DFT results

At the r²SCAN+U+rVV10 level, CuSO4 (P21/m) shows an antiferromagnetic-to-paramagnetic transition temperature of 10 K, a T_ord (mean field) of 20 K, a Curie–Weiss θ of -15 K, a magnon bandwidth of 11 meV, a maximum spin-wave velocity of 5.1 km/s and a magnon velocity (minimum) of 1.9 km/s. Experiment gives CuSO4 (Pnma) a Néel temperature of 36 K (approximate) and a Curie-Weiss temperature of -79 K.
According to r²SCAN+U, Cu3(SeO3)2Cl2 (P-1) has an antiferromagnetic-to-paramagnetic transition temperature of 29 K, a T_ord (mean field) of 88 K, a Curie–Weiss θ of -82 K, a magnon bandwidth of 40 meV, a maximum spin-wave velocity of 13 km/s and a magnon velocity (minimum) of 4.8 km/s.
According to r2SCAN, PdGeTeO6 (P-31c) has an antiferromagnetic-to-paramagnetic transition temperature of 113 K, a T_ord (mean field) of 154 K, a Curie–Weiss θ of -152 K, a magnon bandwidth of 43 meV, a maximum spin-wave velocity of 29 km/s and a magnon velocity (minimum) of 22 km/s.
According to r2SCAN, TiAu (P4/mmm) has an antiferromagnetic-to-paramagnetic transition temperature of 207 K, a T_ord (mean field) of 346 K and a magnon bandwidth of 409 meV. Measurements on TiAu (Pmma) find a Néel temperature of 36 K (give or take 2, by neutron diffraction, on a polycrystal).